Simulation summary

- Cs4Cd2GeSiTe8 (Pca21), temperature: 300: Boltzmann equation in r2SCAN+rVV10 average κL at 300 K (BTE, r2SCAN) 0.23 W m⁻¹ K⁻¹, mean fractional phonon linewidth ⟨Γ/ω⟩ at T = 300 K from vdW-corrected r²SCAN 5.9 %, relative coherence contribution to the lattice thermal conductivity at 300 K (dispersion-corrected r2SCAN) 64 %
- Al2As4HgSi (I-42m), temperature: 300, grain: 50: Boltzmann equation in r2SCAN+rVV10 average κL at 300 K (BTE, r2SCAN) 7.80 W m⁻¹ K⁻¹, smallest eigenvalue of the κL tensor at 300 K (r2SCAN-BTE) 7.23 W m⁻¹ K⁻¹, κph anisotropy ratio (max/min, 300 K, r2SCAN-BTE) 1.12, average frequency-normalised phonon linewidth at 300 K (Boltzmann transport, r2SCAN) 0.74 %, Wigner coherence term as a fraction of the total lattice thermal conductivity at 300 K (r2SCAN, Boltzmann transport) 0.98 %, average lattice thermal conductivity at 300 K for a grain size of 50 nm (r2SCAN+rVV10) 3.1 W m⁻¹ K⁻¹
- cobalt antimony sulfide (CoSbS) (Pbca), temperature: 300: Boltzmann equation in r2SCAN average κL at 300 K (BTE, r2SCAN) 15.38 W m⁻¹ K⁻¹, smallest eigenvalue of the κL tensor at 300 K (r2SCAN-BTE) 12.69 W m⁻¹ K⁻¹, κph anisotropy ratio (max/min, 300 K, r2SCAN-BTE) 1.38, average frequency-normalised phonon linewidth at 300 K (Boltzmann transport, r2SCAN) 0.37 %, Wigner coherence term as a fraction of the total lattice thermal conductivity at 300 K (r2SCAN, Boltzmann transport) 0.80 %; vs experiment: thermal conductivity = 7.86 W/(m K) (polycrystal, 98% dense, 300 K, laser flash with DSC heat capacity)
- LiBO2 (I-42d), temperature: 300, grain: 20: Boltzmann equation in r2SCAN average κL at 300 K (BTE, r2SCAN) 35.30 W m⁻¹ K⁻¹, smallest eigenvalue of the κL tensor at 300 K (r2SCAN-BTE) 34.00 W m⁻¹ K⁻¹, average frequency-normalised phonon linewidth at 300 K (Boltzmann transport, r2SCAN) 0.79 %, Wigner coherence term as a fraction of the total lattice thermal conductivity at 300 K (r2SCAN, Boltzmann transport) 1.34 %, average lattice thermal conductivity at 300 K for a grain size of 20 nm (r2SCAN) 11.1 W m⁻¹ K⁻¹
- ordered Sc3.5In1.5N (I4/mmm), temperature: 300, grain: 20: Boltzmann equation in r2SCAN (remark: without scattering by electrons; metallic, and in good metals electrons carry most of the heat; the lattice part leaves out scattering by electrons, so may be too high) average κL at 300 K (BTE, r2SCAN) 8.55 W m⁻¹ K⁻¹, smallest eigenvalue of the κL tensor at 300 K (r2SCAN-BTE) 2.94 W m⁻¹ K⁻¹, κph anisotropy ratio (max/min, 300 K, r2SCAN-BTE) 3.86, average lattice thermal conductivity at 300 K for a grain size of 20 nm (r2SCAN) 2.96 W m⁻¹ K⁻¹